DFT results

formula, symmetry, system, method, remark, result, experiment
Cu2O2Sr, #141, -, DFT (r2SCAN), -, mean longitudinal polar phonon 31 meV, -
BaOSZn, #29, -, DFT (r2SCAN), -, electron effective mass 0.31 electron masses, -
GeN2Zn, #14, -, DFT (r2SCAN), -, electron effective mass 0.21 electron masses, -
β-CdO4U, -, -, DFT (r2SCAN), -, electron mass (along c) 7.2 m_e; electron mass (along b) 13 m_e; electron mass (along a) 32 m_e, -
As2F8Pd, #12, -, r2SCAN+rVV10 shifted to the HSE06 gap, -, refractive index at long wavelengths 1.65; electronic permittivity 2.71; refractive index at 589 nm 1.68; birefringence at long wavelengths 0.228; birefringence at 589 nm 0.262; Abbe number 27, -
FeO4P-II, -, at 300 K, r2SCAN+U, -, lattice thermal conductivity (a) 11 W/(m K); lattice thermal conductivity (b) 8.7 W/(m K); lattice thermal conductivity (c) 7.1 W/(m K), -
In2O8SnU, #65, -, DFT (r2SCAN), -, distance to the next valence band 0.10 eV, -
Mn3S3Se, #217, -, DFT (r2SCAN), -, magnetisation 1.15 T; spin polarisation at Fermi level 100 %, -
NbB2 on diamond(111), -, -, DFT (r2SCAN), -, interface energy 2.96 J/m², -
AlGaNi, #62, -, DFT (r2SCAN), -, states at the Fermi level 0.35 per eV per atom, -
BiKO3, #201, -, hybrid DFT (HSE06), -, calculated band gap 2.13 eV, BiKO3 (phase not stated): band gap 2.04 eV
ThOTe, P4/nmm, on the r2SCAN structure, HSE06 with spin-orbit coupling, it relaxed far from the starting structure, calculated band gap 1.06 eV, "optical gap 1.45 eV (at an unstated temperature, by optical absorption, on a single crystal)"
I6PbTl4, #55, -, r2SCAN+rVV10 shifted to the HSE06 gap, -, refractive index at 589 nm (along a) 2.75; refractive index at 589 nm (along b) 2.77; refractive index at 589 nm (along c) 2.74, -
GeSi4Sn, #119, -, DFT-PBEsol, -, lowest optical phonon at the zone centre (negative if imaginary) 75.22 cm⁻¹, -
BaNaPb4Pt2, #38, -, DFT (r2SCAN), -, reflectance (450 nm) 48 %; reflectance (550 nm) 50 %; reflectance (633 nm) 48 %; reflectance (650 nm) 47 %, -
EuPd15Se32, P1, -, hybrid DFT (HSE06), -, calculated band gap 0.62 eV, -
Nb2SbTi, #131, -, MACE-MPA-0 (machine-learned potential), -, lowest optical phonon at the zone centre (negative if imaginary) 98.17 cm⁻¹, -
Ca3P4Sr2, #14, conduction-band electrons, r2SCAN with spin–orbit coupling, "The undoped crystal's own electrons and holes change the coefficient by 10 μV/K or more up to 10¹⁸ per cm³ at 900 K, and the second set's often at heavier doping and lower temperature too. Those values hang on the gap, and on giving electrons and holes the same relaxation time. r2SCAN usually makes a gap too narrow. HSE06 gives these bands a gap of 1.53 eV", highest power factor over relaxation time (300 K) 47 ×10¹⁰ W/(m K² s); highest power factor over relaxation time (600 K) 67 ×10¹⁰ W/(m K² s); highest power factor over relaxation time (900 K) 77 ×10¹⁰ W/(m K² s), -
MgMn4O8, #2, -, r2SCAN+U, -, energy above hull 53 meV/atom; density 4.28 g/cm³, -
YSc5N6, C2/m, "Cr on Sc's site, site 4h at 0 0.17 0.5", r2SCAN with HSE06 band edges, -, transition level below conduction band (+3/+2) 0.94 eV; transition level below conduction band (+2/+1) 0.87 eV; transition level below conduction band (+1/0) 0.81 eV, -
(213) Al2CaZn2 surface, #139, -, r2SCAN+rVV10, -, work function 3.67 eV, -
AgRhS2, P21/m, electrons, r2SCAN with spin–orbit coupling, "The undoped crystal's own electrons and holes change the coefficient by 10 μV/K or more up to 10¹⁸ per cm³ at 900 K, and the second set's often at heavier doping and lower temperature too. Those values hang on the gap, and on giving electrons and holes the same relaxation time. r2SCAN usually makes a gap too narrow. HSE06 gives these bands a gap of 1.62 eV", highest power factor over relaxation time (300 K) 15 ×10¹⁰ W/(m K² s); highest power factor over relaxation time (600 K) 38 ×10¹⁰ W/(m K² s); highest power factor over relaxation time (900 K) 67 ×10¹⁰ W/(m K² s), -
Nb6RhW, #139, -, DFT (r2SCAN), -, formation energy -0.14 eV per atom, -
AgBO4Zn2, #121, -, DFT (r2SCAN), -, largest Pockels coefficient 2.44 pm/V; largest n3r 21.9 pm/V; largest n3r over the permittivity along the field 2.14 pm/V, -
Pb2CeCrO6, P21/c, -, r2SCAN+U, -, Curie Weiss temperature 7.0 K, -
(100) Au7In3Pd8 surface, #65, -, r2SCAN+rVV10, -, surface energy 1.45 J/m², -
AlHgInTe4, #82, -, hybrid DFT (HSE06), -, electron effective mass 0.14 electron masses, -
RbVBr3, P-3c1, -, r2SCAN+U+rVV10, -, formation energy -1.56 eV per atom, -
Ca2MnAlS5, Cmc21, -, DFT (r2SCAN), -, volume 20.8 Å³ per atom, -
ordered Sr0.75Ca0.25Se, #221, -, DFT-PBEsol, -, density 4.457 g/cm³; mean distance to the nearest neighbour 3.066 Å; lattice constant a 6.132 Å; mean distance from Sr to its 6 nearest neighbours 3.066 Å; mean distance from Ca to its 6 nearest neighbours 3.066 Å, -
IrMnTe4, #10, -, r2SCAN+rVV10, -, density 8.26 g/cm³, -
As4Ni6Y, #187, -, DFT (r2SCAN), -, plasma frequency 3.37 eV; rms Fermi velocity 3.76 ×10⁵ m/s; resistivity times mean free path 17.3 ×10⁻¹⁶ Ω m²; lowest plasma frequency 2.96 eV; highest plasma frequency 4.06 eV; resistivity times mean free path along best axis 12.3 ×10⁻¹⁶ Ω m², -